BaZn2 in C2/c by r²SCAN => ΔHf -0.2 eV atom⁻¹
NiTa2O6 in P321 by r²SCAN+U => largest atomic magnetic moment 1.71 Bohr magnetons, magnetization 0.00 T, min(E_non-FM) − EFM -4 meV per magnetic atom; vs experimental value: NiTa2O6 (tri-rutile, P42/mnm): ordered moment = 1.93 μB (for Ni, 2 K, neutron powder diffraction)
alpha-TiPd by rMS-RPBEl => density of states N(E) averaged over approximately EF ± 0.2 eV 1.053 states/eV per atom, Fermi-surface average of vF 3.141 10⁵ m/s
CsK2Ag3C6 in C2/m, constrained to the RbK2Ag3C6 lattice by G0W0+BSE => ground-state direct-exciton binding energy 0.937 eV, BSE refractive index at 589 nm 1.902